{"formula": "MgGe2O5", "sg": "P-1", "xc": "r2SCAN meta-GGA", "average on-site harmonic force constant for magnesium [N/m]": 156, "average on-site harmonic force constant for germanium [N/m]": 495, "average on-site harmonic force constant for oxygen [N/m]": 280}
{"formula": "NiTi2As2", "sg": "P63/mmc", "xc": "r2SCAN meta-GGA", "absolute value of the nuclear quadrupole coupling constant of nickel [MHz]": 8.75, "highest Ni NQR frequency [MHz]": 4.38}
{"formula": "PbHfO3", "sg": "R3m", "case": "at 5 GPa", "xc": "HSE06 hybrid DFT", "calculated smallest direct gap [eV]": 4.080, "measured": "PbHfO3 (perovskite, Pbam) at ambient pressure: band gap = 3.4 eV (optical measurement)"}
{"formula": "xanthiosite (Ni3(AsO4)2)", "sg": "P21/c", "xc": "r2SCAN+U", "O 2p electron count per atom (filled states)": 5.1, "centre of gravity of the occupied O 2p states with respect to the top of the valence band [eV]": -3.08}
{"formula": "MgTeO3", "sg": "Pnma", "xc": "r2SCAN meta-GGA", "energy spacing of the two uppermost valence bands [eV]": 0.00}
{"formula": "HfCs2F6", "sg": "P-3m1", "xc": "r2SCAN0", "volume [Å³/atom]": 19.5, "measured": "volume = 19.65 Å³/atom (diffraction)"}
{"formula": "P213 ZrOS(110) on Pmc21 AlInN2(100) [wurtzite (11-20)]", "xc": "r2SCAN+rVV10", "ideal work of separation [J m⁻²]": 1.17, "minimum interfacial distance [Å]": 1.77, "interface dipole barrier [eV]": 0.144}
{"formula": "ordered SrSe0.75S0.25", "sg": "P4/mmm", "case": "Br substitutional on Se, site 1c at 0.5 0.5 0", "xc": "r2SCAN+rVV10 with HSE06 band edges", "(+1/0) CTL above the VBM [eV]": 3.05, "(+1/0) CTL below the CBM [eV]": 0.05}